r²SCAN gives orthorhombic VCrP2 (space group Pmc2_1) an energy above hull (E_hull) of 5 meV atom⁻¹, a cohesive energy of 4.47 eV/atom, a DOS at EF of 0.07 per eV per atom, an unrenormalised electronic heat capacity coefficient of 0.64 mJ/(mol K²) and a theoretical density of 4.84 g/cm3.

r²SCAN gives hexagonal MgPtZn (space group P-6m2) an energy above hull (E_hull) of 55 meV atom⁻¹, a cohesive energy of 3.58 eV/atom, a DOS at EF of 0.27 per eV per atom, an unrenormalised electronic heat capacity coefficient of 1.92 mJ/(mol K²), a theoretical density of 9.98 g/cm3 and an energy of formation including the spin-orbit interaction of -0.608 eV/atom.

r²SCAN predicts that La4Co (space group I41/amd) has an energy above hull (E_hull) of 0.0 meV atom⁻¹, a cohesive energy of 4.14 eV/atom, a DOS at EF of 1.18 per eV per atom, an unrenormalised electronic heat capacity coefficient of 13.90 mJ/(mol K²) and a theoretical density of 6.20 g/cm3.

r²SCAN predicts that tetragonal LaCu2AlGe (space group P4/nmm) has an energy above hull (E_hull) of 22 meV atom⁻¹, a cohesive energy of 4.40 eV/atom, a DOS at EF of 0.39 per eV per atom, an unrenormalised electronic heat capacity coefficient of 4.60 mJ/(mol K²) and a theoretical density of 6.65 g/cm3.

r²SCAN gives Ce2FeIr3Si4 (space group P-4m2) an energy above hull (E_hull) of 0.0 meV atom⁻¹, a cohesive energy of 6.25 eV/atom, a DOS at EF of 0.45 per eV per atom, an unrenormalised electronic heat capacity coefficient of 10.6 mJ/(mol K²), a theoretical density of 10.2 g/cm3 and an energy of formation including the spin-orbit interaction of -0.974 eV/atom.

r²SCAN gives palladseite (Pd17Se15) an energy above hull (E_hull) of 0.0 meV atom⁻¹, a cohesive energy of 3.74 eV/atom, a DOS at EF of 0.43 per eV per atom, an unrenormalised electronic heat capacity coefficient of 32.0 mJ/(mol K²) and a theoretical density of 8.13 g/cm3. Experiment gives Pd17Se15 (Pm-3m) a Sommerfeld coefficient of 22.02 mJ/(mol K²) (from 2 to 15 K, by heat capacity, on a polycrystal) and a density of 8.3 g/cm³ (palladseite, measured specific gravity, synthetic).

r²SCAN gives Hf3Co2Pd (space group P4/mmm) an energy above hull (E_hull) of 36 meV atom⁻¹, a cohesive energy of 5.91 eV/atom, a DOS at EF of 0.61 per eV per atom, an unrenormalised electronic heat capacity coefficient of 8.70 mJ/(mol K²), a theoretical density of 12.63 g/cm3 and an energy of formation including the spin-orbit interaction of -0.474 eV/atom.

r²SCAN predicts that tetragonal manganese(II) phosphide (Mn3P2) (space group P-4m2) has an energy above hull (E_hull) of 0.0 meV atom⁻¹, a cohesive energy of 3.88 eV/atom, a DOS at EF of 0.21 per eV per atom, an unrenormalised electronic heat capacity coefficient of 2.45 mJ/(mol K²) and a theoretical density of 5.02 g/cm3. Measurements on Mn3P2 (phase not stated) find a density of 5.12 g/cm³ (291 K).

r²SCAN predicts that monoclinic Ca3Ga2Sn4 (space group C2/m) has an energy above hull (E_hull) of 76 meV atom⁻¹, a cohesive energy of 3.28 eV/atom, a DOS at EF of 0.21 per eV per atom, an unrenormalised electronic heat capacity coefficient of 4.50 mJ/(mol K²), a theoretical density of 5.02 g/cm3 and an energy of formation including the spin-orbit interaction of -0.505 eV/atom.

r²SCAN gives orthorhombic SrAu5Sn2 (space group Immm) an energy above hull (E_hull) of 35 meV atom⁻¹, a cohesive energy of 3.55 eV/atom, a DOS at EF of 0.34 per eV per atom, an unrenormalised electronic heat capacity coefficient of 6.40 mJ/(mol K²), a theoretical density of 11.95 g/cm3 and an energy of formation including the spin-orbit interaction of -0.369 eV/atom.

r²SCAN gives monoclinic Ba6Sr3In (space group P2_1/m) an energy above hull (E_hull) of 41 meV atom⁻¹, a cohesive energy of 2.11 eV/atom, a DOS at EF of 0.71 per eV per atom, an unrenormalised electronic heat capacity coefficient of 16.8 mJ/(mol K²) and a theoretical density of 3.39 g/cm3.

r²SCAN predicts that monoclinic Ni3Sn4 (space group C2/m) has an energy above hull (E_hull) of 7 meV atom⁻¹, a cohesive energy of 4.03 eV/atom, a DOS at EF of 0.39 per eV per atom, an unrenormalised electronic heat capacity coefficient of 6.51 mJ/(mol K²), a theoretical density of 8.71 g/cm3 and an energy of formation including the spin-orbit interaction of -0.170 eV/atom. Measurements on Ni3Sn4 (C2/m) find a density of 8.65 g/cm³ (298 K) and a formation enthalpy of -177.3 kJ/mol.

r²SCAN gives BaRh6Bi4 (space group P-6m2) an energy above hull (E_hull) of 100 meV atom⁻¹, a cohesive energy of 4.19 eV/atom, a DOS at EF of 0.51 per eV per atom, an unrenormalised electronic heat capacity coefficient of 13.1 mJ/(mol K²), a theoretical density of 11.78 g/cm3 and an energy of formation including the spin-orbit interaction of -0.156 eV/atom.

r²SCAN predicts that tetragonal Zr2PdAu3 (space group P4mm) has an energy above hull (E_hull) of 0.0 meV atom⁻¹, a cohesive energy of 5.02 eV/atom, a DOS at EF of 0.34 per eV per atom, an unrenormalised electronic heat capacity coefficient of 4.86 mJ/(mol K²), a theoretical density of 13.29 g/cm3 and an energy of formation including the spin-orbit interaction of -0.755 eV/atom.

r²SCAN gives tetragonal YbRu2P2 (space group I4/mmm) an energy above hull (E_hull) of 0.0 meV atom⁻¹, a cohesive energy of 5.37 eV/atom, a DOS at EF of 0.45 per eV per atom, an unrenormalised electronic heat capacity coefficient of 5.35 mJ/(mol K²), a theoretical density of 9.33 g/cm3 and an energy of formation including the spin-orbit interaction of -1.096 eV/atom.

r²SCAN gives orthorhombic ScCo5Zn7 (space group Imm2) an energy above hull (E_hull) of 7 meV atom⁻¹, a cohesive energy of 3.06 eV/atom, a DOS at EF of 0.37 per eV per atom, an unrenormalised electronic heat capacity coefficient of 11.4 mJ/(mol K²) and a theoretical density of 7.61 g/cm3.